We ran PBEsol + SOC on filled skutterudite SrPt₄Ge₁₂ and found that its superconducting gap parameter Δ is 0.77 meV, its relative variation of the superconducting energy gap Δ is 16 %, its London penetration depth λ_L is 83 nm, its ξ is 59 nm, its renormalized Sommerfeld coefficient γ_0(1 + λ_ep) is 35 mJ/(K² mol of formula units) and its Fermi-level density of states g(E_F) summed over spin is 0.47 per eV per atom. In experiments on it, the Sommerfeld coefficient is 41 mJ/(mol K²) (filled skutterudite, specific heat).

We ran r²SCAN on LaRuSi₃ (I4mm, tetragonal) and found that its superconducting gap parameter Δ is 0.17 meV, its relative variation of the superconducting energy gap Δ is 45 %, its London penetration depth λ_L is 56 nm, its ξ is 480 nm, its renormalized Sommerfeld coefficient γ_0(1 + λ_ep) is 6.7 mJ/(K² mol of formula units) and its Fermi-level density of states g(E_F) summed over spin is 0.39 per eV per atom. When it is measured, the Sommerfeld coefficient is 6.5 mJ/(mol K²) (at a low temperature, by relaxation calorimetry, on a polycrystal).

We ran r²SCAN on CeMg2Si2-type BaPd₂As₂ and found that its superconducting gap parameter Δ is 0.045 meV, its London penetration depth λ_L is 56 nm, its ξ is 2600 nm, its renormalized Sommerfeld coefficient γ_0(1 + λ_ep) is 4.1 mJ/(K² mol of formula units), its Fermi-level density of states g(E_F) summed over spin is 0.24 per eV per atom and its ħΩ_p is 4.2 eV. In experiments on it, the Sommerfeld coefficient is 4.79 mJ/(mol K²) (from 0.45 to 5 K, from the heat capacity, on a single crystal).

We ran r²SCAN on hcp Ti and found that its superconducting gap parameter Δ is 0.33 meV, its relative variation of the superconducting energy gap Δ is 62 %, its London penetration depth λ_L is 63 nm, its ξ is 150 nm, its renormalized Sommerfeld coefficient γ_0(1 + λ_ep) is 2.9 mJ/(K² mol of formula units) and its Fermi-level density of states g(E_F) summed over spin is 0.78 per eV per atom. Experiment gives Ti (P63/mmc) a Sommerfeld coefficient of 3.35 mJ/(mol K²) (hcp, specific heat).

We ran r²SCAN on LaNi (Cmcm, orthorhombic) and found that its superconducting gap parameter Δ is 0.41 meV, its relative variation of the superconducting energy gap Δ is 38 %, its London penetration depth λ_L is 58 nm, its ξ is 140 nm, its renormalized Sommerfeld coefficient γ_0(1 + λ_ep) is 6.5 mJ/(K² mol of formula units) and its Fermi-level density of states g(E_F) summed over spin is 0.79 per eV per atom. When LaNi (Cmcm) is measured, the Sommerfeld coefficient is 5 mJ/(mol K²).

We ran r²SCAN on CaCu5-type LaCu₅ (P6/mmm, hexagonal) and found that its superconducting gap parameter Δ is 0.12 meV, its London penetration depth λ_L is 47 nm, its ξ is 580 nm, its renormalized Sommerfeld coefficient γ_0(1 + λ_ep) is 13 mJ/(K² mol of formula units), its Fermi-level density of states g(E_F) summed over spin is 0.62 per eV per atom and its ħΩ_p is 5.1 eV. In the lab, LaCu5 (P6/mmm) shows a Sommerfeld coefficient of 14.4 mJ/(mol K²) (Haucke compound, polycrystal, low-temperature calorimetry).

When SrPd2As2 (I4/mmm) is calculated with r²SCAN, the superconducting gap parameter Δ is 0.23 meV, the relative variation of the superconducting energy gap Δ is 79 %, the London penetration depth λ_L is 52 nm, the ξ is 400 nm, the renormalized Sommerfeld coefficient γ_0(1 + λ_ep) is 7.0 mJ/(K² mol of formula units) and the Fermi-level density of states g(E_F) summed over spin is 0.36 per eV per atom. Measurements on SrPd2As2 (I4/mmm) find a Sommerfeld coefficient of 6.45 mJ/(mol K²) (at low temperatures, from the normal-state heat capacity, on a single crystal).

When Nb₃S₄ (P6₃/m, hexagonal) is calculated with r²SCAN, the superconducting gap parameter Δ is 1.2 meV, the relative variation of the superconducting energy gap Δ is 60 %, the London penetration depth λ_L is 160 nm, the ξ is 19 nm, the renormalized Sommerfeld coefficient γ_0(1 + λ_ep) is 18 mJ/(K² mol of formula units) and the Fermi-level density of states g(E_F) summed over spin is 0.61 per eV per atom. Experimentally, it has a Sommerfeld coefficient of 13.58 mJ/(mol K²).

We ran r²SCAN on CoTe₂ (P3̄m1, trigonal) and found that its superconducting gap parameter Δ is 0.11 meV, its London penetration depth λ_L is 55 nm, its ξ is 780 nm, its renormalized Sommerfeld coefficient γ_0(1 + λ_ep) is 4.8 mJ/(K² mol of formula units), its Fermi-level density of states g(E_F) summed over spin is 0.45 per eV per atom and its ħΩ_p is 4.4 eV. Experiment gives CoTe2 (Pnnm) a Sommerfeld coefficient of 12.45 mJ/(mol K²) (below 7 K, from the heat capacity, on a single crystal).

When SrPtAs (P63/mmc) is calculated with r²SCAN, the superconducting gap parameter Δ is 0.65 meV, the relative variation of the superconducting energy gap Δ is 42 %, the London penetration depth λ_L is 55 nm, the ξ is 100 nm, the renormalized Sommerfeld coefficient γ_0(1 + λ_ep) is 8.1 mJ/(K² mol of formula units) and the Fermi-level density of states g(E_F) summed over spin is 0.64 per eV per atom. When it is measured, the Sommerfeld coefficient is 7.32 mJ/(mol K²).

We ran r²SCAN on BaRh2P2 (I4/mmm) and found that its superconducting gap parameter Δ is 0.27 meV, its relative variation of the superconducting energy gap Δ is 74 %, its London penetration depth λ_L is 57 nm, its ξ is 240 nm, its renormalized Sommerfeld coefficient γ_0(1 + λ_ep) is 11 mJ/(K² mol of formula units) and its Fermi-level density of states g(E_F) summed over spin is 0.63 per eV per atom. In experiments on it, the Sommerfeld coefficient is 9.2 mJ/(mol K²) (from 0.5 to 1.0 K, by heat capacity, on single crystals).

When LaPtGe (I41md) is calculated with PBEsol + SOC, the superconducting gap parameter Δ is 0.69 meV, the relative variation of the superconducting energy gap Δ is 47 %, the London penetration depth λ_L is 93 nm, the ξ is 57 nm, the renormalized Sommerfeld coefficient γ_0(1 + λ_ep) is 7.8 mJ/(K² mol of formula units) and the Fermi-level density of states g(E_F) summed over spin is 0.59 per eV per atom. In experiments on LaPtGe (I41md), the Sommerfeld coefficient is 7.11 mJ/(mol K²) (from 3.2 to 7.7 K, by heat capacity, on a polycrystal).

We ran r²SCAN on CaIrSi₃ (I4mm, tetragonal) and found that its superconducting gap parameter Δ is 0.55 meV, its relative variation of the superconducting energy gap Δ is 44 %, its London penetration depth λ_L is 56 nm, its ξ is 140 nm, its renormalized Sommerfeld coefficient γ_0(1 + λ_ep) is 7.0 mJ/(K² mol of formula units) and its Fermi-level density of states g(E_F) summed over spin is 0.37 per eV per atom. Measurements on it find a Sommerfeld coefficient of 6.6 mJ/(mol K²) (from 0.35 to 5 K, by heat capacity, on single crystals).

When ReB2-type OsB₂ is calculated with r²SCAN, the superconducting gap parameter Δ is 0.73 meV, the relative variation of the superconducting energy gap Δ is 86 %, the London penetration depth λ_L is 67 nm, the ξ is 70 nm, the renormalized Sommerfeld coefficient γ_0(1 + λ_ep) is 3.6 mJ/(K² mol of formula units) and the Fermi-level density of states g(E_F) summed over spin is 0.31 per eV per atom. Experiment gives OsB2 (Pmmn) a Sommerfeld coefficient of 1.95 mJ/(mol K²) (below 10 K, by heat capacity, on a single crystal).

When Zr₃Rh (Cmcm, orthorhombic) is calculated with r²SCAN, the superconducting gap parameter Δ is 1.0 meV, the relative variation of the superconducting energy gap Δ is 53 %, the London penetration depth λ_L is 87 nm, the ξ is 31 nm, the renormalized Sommerfeld coefficient γ_0(1 + λ_ep) is 18 mJ/(K² mol of formula units) and the Fermi-level density of states g(E_F) summed over spin is 1.03 per eV per atom. Experiment gives Zr3Rh (phase not stated) a Sommerfeld coefficient of 5 ×10⁻⁴ k_B/K per atom (metastable crystalline form, low-temperature heat capacity).

We ran r²SCAN on B2 LaMg (Pm-3m) and found that its superconducting gap parameter Δ is 0.26 meV, its relative variation of the superconducting energy gap Δ is 38 %, its London penetration depth λ_L is 70 nm, its ξ is 180 nm, its renormalized Sommerfeld coefficient γ_0(1 + λ_ep) is 8.7 mJ/(K² mol of formula units) and its Fermi-level density of states g(E_F) summed over spin is 1.14 per eV per atom. Measurements on it find a Sommerfeld coefficient of 6.8 mJ/(mol K²) (specific heat).

We ran r²SCAN on LaRhGe₃ (I4mm, tetragonal) and found that its superconducting gap parameter Δ is 0.022 meV, its London penetration depth λ_L is 57 nm, its ξ is 4300 nm, its renormalized Sommerfeld coefficient γ_0(1 + λ_ep) is 5.3 mJ/(K² mol of formula units), its Fermi-level density of states g(E_F) summed over spin is 0.33 per eV per atom and its ħΩ_p is 4.0 eV. Measurements on it find a Sommerfeld coefficient of 4.92 mJ/(mol K²) (by heat capacity, on a single crystal).

When AuIn2 (Fm-3m) is calculated with r²SCAN, the superconducting gap parameter Δ is 0.025 meV, the London penetration depth λ_L is 31 nm, the ξ is 7400 nm, the renormalized Sommerfeld coefficient γ_0(1 + λ_ep) is 3.3 mJ/(K² mol of formula units), the Fermi-level density of states g(E_F) summed over spin is 0.33 per eV per atom and the ħΩ_p is 7.5 eV. Experimentally, it has a Sommerfeld coefficient of 3.15 mJ/(mol K²).

We ran r²SCAN on L12 LaSn3 (Pm-3m) and found that its superconducting gap parameter Δ is 1.1 meV, its relative variation of the superconducting energy gap Δ is 23 %, its London penetration depth λ_L is 40 nm, its ξ is 83 nm, its renormalized Sommerfeld coefficient γ_0(1 + λ_ep) is 13 mJ/(K² mol of formula units) and its Fermi-level density of states g(E_F) summed over spin is 0.65 per eV per atom. In experiments on LaSn3 (Pm-3m), the Sommerfeld coefficient is 11.6 mJ/(mol K²).

When SrAlSi (P6̄m2, hexagonal) is calculated with r²SCAN, the superconducting gap parameter Δ is 0.74 meV, the relative variation of the superconducting energy gap Δ is 62 %, the London penetration depth λ_L is 65 nm, the ξ is 100 nm, the renormalized Sommerfeld coefficient γ_0(1 + λ_ep) is 4.8 mJ/(K² mol of formula units) and the Fermi-level density of states g(E_F) summed over spin is 0.39 per eV per atom. Experimentally, SrAlSi (phase not stated) has a Sommerfeld coefficient of 5.4 mJ/(mol K²).

We ran r²SCAN on cubic Laves phase LaAl2 (Fd-3m) and found that its superconducting gap parameter Δ is 0.48 meV, its relative variation of the superconducting energy gap Δ is 21 %, its London penetration depth λ_L is 67 nm, its ξ is 120 nm, its renormalized Sommerfeld coefficient γ_0(1 + λ_ep) is 7.0 mJ/(K² mol of formula units) and its Fermi-level density of states g(E_F) summed over spin is 0.60 per eV per atom. Experiment gives it a Sommerfeld coefficient of 11.01 mJ/(mol K²) (cubic Laves, specific heat).

When PdTe₂ (P3̄m1, trigonal) is calculated with r²SCAN, the superconducting gap parameter Δ is 0.19 meV, the relative variation of the superconducting energy gap Δ is 68 %, the London penetration depth λ_L is 46 nm, the ξ is 540 nm, the renormalized Sommerfeld coefficient γ_0(1 + λ_ep) is 5.4 mJ/(K² mol of formula units) and the Fermi-level density of states g(E_F) summed over spin is 0.49 per eV per atom. Measurements on it find a Sommerfeld coefficient of 6 mJ/(mol K²) (from 0.4 to 3 K, from the normal state's heat capacity, on a single crystal).

When LaPtIn (P6̄2m, hexagonal) is calculated with PBEsol + SOC, the superconducting gap parameter Δ is 0.051 meV, the London penetration depth λ_L is 81 nm, the ξ is 970 nm, the renormalized Sommerfeld coefficient γ_0(1 + λ_ep) is 6.8 mJ/(K² mol of formula units), the Fermi-level density of states g(E_F) summed over spin is 0.67 per eV per atom and the ħΩ_p is 2.9 eV. When it is measured, the Sommerfeld coefficient is 7.35 mJ/(mol K²) (at a low temperature, from the heat capacity, on a polycrystal).

We ran r²SCAN on rocksalt YS and found that its superconducting gap parameter Δ is 0.69 meV, its relative variation of the superconducting energy gap Δ is 62 %, its London penetration depth λ_L is 37 nm, its ξ is 160 nm, its renormalized Sommerfeld coefficient γ_0(1 + λ_ep) is 3.6 mJ/(K² mol of formula units) and its Fermi-level density of states g(E_F) summed over spin is 0.45 per eV per atom. In experiments on it, the Sommerfeld coefficient is 3 mJ/(mol K²) (single crystal, uncertainty 0.001, thermal relaxation calorimetry).